Simulation summary

We ran HSE06 hybrid DFT on monoclinic Cl8 Pb2 Rb1 V1 (P2/m, #10) and found that its calculated smallest direct gap is 2.86 eV and its calculated band gap with SOC is 2.86 eV. When Co2Ge3O8 (Pmn21) is calculated with HSE06 hybrid DFT, the calculated smallest direct gap is 3.57 eV and the calculated band gap with SOC is 3.57 eV. When ScPO4 (P6422) is calculated with HSE06 hybrid DFT, the calculated smallest direct gap is 6.86 eV and the calculated band gap with SOC is 6.85 eV. Experimentally, ScPO4 (I41/amd) has an optical gap of 7.0 eV (single crystal, excitonic). We ran HSEsol on cubic Hf3 Ni3 Sb4 (I-43d, #220) and found that its calculated smallest direct gap is 1.02 eV, its ρ_calc is 11.13 g/cc and its E_compound − E_competing phases is -8 meV atom⁻¹. When C14H10N4O6 (P21/c) is calculated with HSE06 hybrid DFT, the calculated smallest direct gap is 2.95 eV and the calculated band gap with SOC is 2.80 eV. We ran HSE06 hybrid DFT on Hg2ZnSe3 (Cc) and found that its calculated smallest direct gap is 0.57 eV, its calculated band gap with SOC is 0.46 eV and its calculated minimum vertical band gap in the presence of SOC is 0.46 eV. We ran r2SCAN meta-GGA on triclinic O6 Si1 Ti2 (P1, #1) and found that its calculated smallest direct gap is 2.65 eV. When orthorhombic Br4 Na2 Zn1 (Pnma, #62) is calculated with HSE06 hybrid DFT, the calculated smallest direct gap is 5.13 eV, the calculated band gap with SOC is 4.96 eV and the calculated minimum vertical band gap in the presence of SOC is 4.96 eV. When orthorhombic Al1 As1 Se1 Zn1 (Pmm2, #25) is calculated with HSE06 hybrid DFT, the calculated smallest direct gap is 1.85 eV and the ρ_calc is 4.43 g/cc. When orthorhombic Co2 F16 Sr5 (Ccce, #68) is calculated with HSE06 hybrid DFT, the calculated smallest direct gap is 4.18 eV. When monoclinic P1 Sb3 Sn2 Zn2 (C2, #5) is calculated with GW (G0W0 from r²SCAN), the calculated smallest direct gap is 0.56 eV, the quasiparticle residue at the top of the valence band is 0.74, the quasiparticle weight at the conduction band minimum is 0.75, the calculated band gap with SOC is 0.44 eV and the calculated minimum vertical band gap in the presence of SOC is 0.44 eV. When trigonal As4 Ca1 Ga4 La2 O2 (P-3m1, #164) is calculated with HSE06 hybrid DFT, the calculated smallest direct gap is 1.10 eV, the ρ_calc is 5.45 g/cc and the E_compound − E_competing phases is -22 meV atom⁻¹.